Crystal & Space group & Case & Functional & Remark & top zone-centre optical mode [cm⁻¹] & experiment \\
\hline
zinc-blende GaAs & No. 216 & -1.2% uniaxial strain along [110] & GFN1-xTB (tight binding) & without LO-TO splitting & 218 & unstrained GaAs (F-43m): highest zone-centre phonon 267.5 cm⁻¹ (zone-centre TO phonon) \\
AgPd2Ca2 & No. 71 & - & PET-OMAD-S (machine-learned potential) & without LO-TO splitting & 220 & - \\
RuTaGe & No. 129 & - & r²SCAN & without LO-TO splitting & 270 & - \\
gamma-Ge3N4 & Fd-3m & - & r²SCAN & without LO-TO splitting & 853 & highest zone-centre phonon 856 cm⁻¹ (powder, Raman spectroscopy) \\
TlCl & No. 225 & - & r²SCAN & without LO-TO splitting & 75 & TlCl (Pm-3m): zone-centre TO phonon 64 cm⁻¹ (far-infrared spectroscopy) \\
Cd2LaGe2 & No. 164 & - & r²SCAN & without LO-TO splitting & 172 & - \\
Al3NiAgIr & No. 99 & - & GGA-PBEsol & without LO-TO splitting & 399 & - \\
GaLi & No. 227 & -3% biaxial strain in the (001) plane & MACE-MPA-0 (machine-learned potential) & without LO-TO splitting & 347 & - \\
cubic BAs & F-43m & - & PET-MAD-S 1.6 (machine-learned potential) & without LO-TO splitting & 676 & highest zone-centre phonon 698 cm⁻¹ (zinc blende, single crystal, 294 K, Raman spectroscopy) \\
VWC2 & No. 25 & - & GGA-PBEsol & without LO-TO splitting & 651 & - \\
RhRu & No. 164 & - & PET-MAD-S 1.6 (machine-learned potential) & without LO-TO splitting & 246 & - \\
NbHfB2 & No. 166 & on the lattice of HfNbC2 & r²SCAN & without LO-TO splitting & 687 & - \\
zinc-blende CdTe & - & - & r²SCAN & without LO-TO splitting & 137 & highest zone-centre phonon 141 cm⁻¹ (Raman scattering) \\
wurtzite CdS & - & at 2 GPa & GGA-PBEsol & without LO-TO splitting & 310 & CdS (F-43m): highest zone-centre phonon 246 cm⁻¹ (film, 4.1 nm, 100 K, in situ resonant Raman) \\
BiK3F6 & No. 225 & - & HSE & without LO-TO splitting & 483 & - \\
cubic Rb2S & - & -3% biaxial strain in the (001) plane, other dimensions held & GGA-PBEsol & without LO-TO splitting & 179 & - \\